Simulation summary

Formula & Space group & Case & Functional & Remark & Result & lab value \\
\hline
ordered Mg0.5Zn0.5O & P3m1, no. 156 & at 600 K & r²SCAN & - & lattice thermal conductivity κ_L 20 W/(m·K); κ_L (isotopically pure) 21 W/(m·K); κ_ph with boundary scattering for 100 nm grains 14 W/(m·K); lattice thermal diffusivity 6.2 mm²/s; volumetric specific heat at constant volume 3.26 MJ/(m³ K); heat-capacity-weighted anharmonic phonon linewidth as a percentage of frequency 2.1 & - \\
InSbS3 & Pnma, no. 62 & - & r2SCAN+rVV10 & - & average on-site IFC (In) 129 N/m; average on-site IFC (Sb) 116 N/m; average on-site IFC (S) 110 N/m & - \\
lanthanum indate & P63/mmc, no. 194 & -2% uniaxial strain along [11-20] & PBEsol & - & ΔE vs. the undeformed cell 2.661 meV atom⁻¹; longitudinal stress in uniaxial tension (+) or compression (−) -2.752 GPa & - \\
zinc-blende magnesium telluride & - & - & DD-r2SCANH & - & theoretical maximum gap around the Fermi energy 4.101 eV; theoretical energy of the lowest unoccupied state relative to the highest occupied state 4.101 eV & band gap = 3.6 eV \\
In3Pt2Mg4 & C2/m, no. 12 & - & r²SCAN & - & Pt 5d orbital occupancy per atom 9.2; Pt 5d-band center vs. E_F (occupied states) -3.64 eV; In 5s orbital occupancy per atom 1.4; In 5s-band center vs. E_F (occupied states) -5.97 eV; In 5p orbital occupancy per atom 2.8; In 5p-band center vs. E_F (occupied states) -3.13 eV & - \\
Ni4CoLa & Cmmm, no. 65 & double counting: fixed, kelvin: 600 & r2SCAN+DMFT at 600 K with a fixed double counting, paramagnetic & - & gap in the paramagnetic DMFT spectral function 0.0 eV & - \\
Hf4ZnGeC2 & P-6m2 & - & r²SCAN & - & closest Hf–C contact distance 2.27 angstrom; closest Hf–Ge contact distance 2.85 angstrom; closest Hf–Zn contact distance 2.95 angstrom & - \\
CuNb3C2S2(0001) slab & P3m1, no. 156 & - & r²SCAN & - & specific surface energy 1.18 J/m² & - \\
NbS2F2 & P-1 & - & r2SCAN+D3(BJ) & - & lattice parameter a 5.308 angstrom; unit-cell edge length b 5.846 angstrom; lattice parameter c 6.725 angstrom; theoretical density 3.907 g/cm³; mean distance to the closest neighbouring atom 2.075 angstrom; shortest bond length from Nb to its first coordination sphere 2.114 angstrom & - \\
Ba2Cs2O3 & R-3m, no. 166 & - & r²SCAN & - & elastic shear modulus 10 GPa; Young's modulus E 25 GPa & - \\
CoZr3C & Cmcm, no. 63 & - & r²SCAN & - & paramagnetic Curie temperature θ_p 190 K & - \\
antimony trifluoride & P212121, no. 19 & - & r²SCAN & - & formation enthalpy -2.48 eV per atom & SbF3 (orthorhombic, Ama2): formation enthalpy = -915.5 kJ/mol (298 K) \\
In0.6875Ga0.3125P/InAs on InP(001) & - & - & HSE06 + spin-orbit coupling & - & conduction band offset E_c(second layer) − E_c(first layer) -0.552 eV; valence band offset E_v(first layer) − E_v(second layer) -0.459 eV; theoretical band gap E_g of the first layer 1.329 eV; theoretical band gap E_g of the second layer 0.319 eV & - \\
Al2InSc2N5 & C2/m, no. 12 & - & r²SCAN & - & lowest q = 0 optical phonon frequency ν_opt (minus sign if imaginary) 132.7 cm-1; mean phonon thermal conductivity κ_ph at a temperature of 300 K 6.175 W/(m·K); orientation-averaged phonon thermal conductivity at 300 K for isotopically pure material 6.176 W/(m·K) & - \\
amorphous Hf–Y–La–O (26.4 at.% Hf, 6.2 at.% Y, 2.1 at.% La and 65.3 at.% O) & - & - & r2SCAN+rVV10 & a learned potential made the glass; this method failed its lab check; its conductivities tend to be low & κ_AF at 600 K 0.997 W/(m·K) & - \\
SnWZrS6 & Cm, no. 8 & - & rev-vdW-DF2 & doubtful & DOS within ~0.2 eV of E_F 0.312 states/eV per atom & - \\
LiBaAl3N4 & I41/a & - & an estimate of Ce³⁺'s light (PBEsol ΔSCF and a learned potential's force constants) & - & estimated ΔE_Stokes(Ce³⁺) 0.10 eV; est. emission FWHM per band (Ce³⁺ doublet, 300 K) 137 meV & - \\
thallium selenoiodide & P4/mnc, no. 128 & - & BLYP & it relaxed far from the starting structure & formation enthalpy -0.69 eV per atom & formation enthalpy = -609.7 kJ/mol (298 K, EMF) \\
Al2CoMn & P4/mmm, no. 123 & - & r²SCAN & - & pressure shift rate of the highest-frequency vibrational mode 6.7 cm-1/GPa; Gruneisen parameter of the highest phonon mode 2.24; minimum mode Grüneisen parameter γ_min (ω ≥ 50 cm-1) 1.32; B 119 GPa & - \\
Eu2LiSi3 & C2/m, no. 12 & - & r²SCAN & - & maximum ρλ over the transport axes 74.3 ×10⁻¹⁶ Ω m² & - \\
C7H7NO2S4 & P21/c, no. 14 & at 3 GPa & HSE06+D3 & doubtful & hole conductivity effective mass (directional harmonic mean) 4.307 m₀ & - \\
MgCdSnCl6 & P-31c & - & r2SCAN+rVV10 & - & energy above the convex hull 31 meV atom⁻¹; cohesive energy E_c 3.20 eV per atom; theoretical density 3.41 g/cm³; SOC-corrected formation energy -1.589 eV per atom & - \\
ScB2C2 & Pbam, no. 55 & electrons in the conduction band & r2SCAN + spin-orbit coupling & The undoped crystal's own electrons and holes change the coefficient by 10 μV/K or more up to 10²¹ per cm³ at 300 K, up to 10²¹ at 600 K and up to 10²¹ at 900 K, and the second set's often at heavier doping and lower temperature too. Those values hang on the overlap, and on giving electrons and holes the same relaxation time. r2SCAN can close a real gap & S at carrier concentration 1e+18 cm⁻³ and T = 300 K -3 uV/K; S at carrier concentration 1e+19 cm⁻³ and T = 300 K -3 uV/K; S at carrier concentration 1e+20 cm⁻³ and T = 300 K -3 uV/K; S at carrier concentration 1e+21 cm⁻³ and T = 300 K -2 uV/K & - \\
Pt3Cs2O8 & C2/m, no. 12 & - & r²SCAN & - & phonon free energy F_ph(50 K) 62 meV atom⁻¹; phonon free energy F_ph(100 K) 59 meV atom⁻¹; phonon free energy F_ph(200 K) 45 meV atom⁻¹; phonon free energy F_ph(298 K) 25 meV atom⁻¹; phonon free energy F_ph(600 K) -75 meV atom⁻¹; phonon free energy F_ph(1000 K) -264 meV atom⁻¹ & - \\